Computed values

tetragonal TaVIr2 (space group P4/mmm)
functional: r²SCAN
field gradient Vzz (V): 2.16 ×10²¹ V/m²
field gradient's asymmetry (V): 0.45
quadrupole coupling size (V): 2.71 MHz
highest NQR line (V): 0.569 MHz

cubic boron nitride (space group F-43m), boron-site magnesium adjacent to nitrogen-site sulfur
functional: PBE0
binding energy (positive if they attract) (Mg_B(0) + S_N(+1) → Mg_B–S_N(+1)): -0.23 eV
binding energy (positive if they attract) (Mg_B(-1) + S_N(+1) → Mg_B–S_N(0)): 0.11 eV

B27-TiB(001)/rock-salt ThP(100)
functional: r2SCAN+rVV10
work of separation: 2.60 J/m²
shortest distance across: 2.04 Å
contact potential: 1.04 eV

FeAl (space group Pm-3m)
functional: r²SCAN
cohesive energy: 4.33 eV per atom

tetragonal ScHf2Ga9 (space group P4/mmm)
functional: r²SCAN
electrons per atom (filled shells, Ga 4p): 2.0
band centre from the Fermi level (filled shells, Ga 4p): -4.32 eV

ZnGeAsP (space group Cc), holes
functional: r2SCAN + spin-orbit coupling
highest power factor over relaxation time (300 K): 11 ×10¹⁰ W/(m K² s)
highest power factor over relaxation time (600 K): 36 ×10¹⁰ W/(m K² s)
highest power factor over relaxation time (900 K): 68 ×10¹⁰ W/(m K² s)

triclinic cupric tungstate
functional: rVV10
computed band gap: 0.6 eV
experiment: band gap 2.3 eV (triclinic, wolframite-related, 300 K, optical absorption)

triclinic MgSnP2O7 (space group P-1)
functional: HSE06
computed band gap: 4.5 eV

trigonal PuAm2O6 (space group P-3m1)
functional: r2SCAN+U
states at the Fermi level per eV per atom of its element (Pu 6d): 0.025
states at the Fermi level per eV per atom of its element (Pu 5f): 0.24
states at the Fermi level per eV per atom of its element (Am 6d): 0.039
states at the Fermi level per eV per atom of its element (Am 5f): 1.63
states at the Fermi level per eV per atom of its element (O 2p): 0.25

hexagonal Na3Se2S (space group P-62m)
functional: HSE06
computed band gap: 0.9 eV

tetragonal Y5Ru2Sn (space group I4/mcm)
functional: r²SCAN
magnetisation: 0.043 T
spin polarisation at Fermi level: 5 %

rhombohedral KYS2 (space group R-3m)
functional: HSE06
computed smallest direct gap: 4.109 eV